Computed values

| Formula | Symmetry | Case | Method | Result |
|---|---|---|---|---|
| cubic LaSe(100)/orthorhombic YF3(010) stack | - | - | r²SCAN+rVV10 | minimum distance across the interface d_min 2.58 Å; interface dipole barrier -0.0711 eV |
| Sc4PtIn3 | P4/mmm | - | r2SCAN | nearest-neighbour bond length d(Sc–Pt) 2.82 Å; nearest-neighbour bond length d(Sc–In) 3.13 Å |
| Br6HgNpRb2 | R-3 | - | r²SCAN+rVV10 | magnetization M 0.0 Bohr magnetons per atom |
| As2Ni4Sc | P42/mnm | pH: 7 | a Pourbaix diagram (r²SCAN, with tabulated energies of ions and oxides) | thermodynamic driving force for aqueous decomposition at pH 7 and a potential of 0 V 0.43 eV per atom; proportion of atoms other than O and H forming aqueous or gaseous species at 0 V and pH 7 0.00 %; Pilling–Bedworth ratio for the O-containing solids formed at pH 7 and 0 V 0.3 |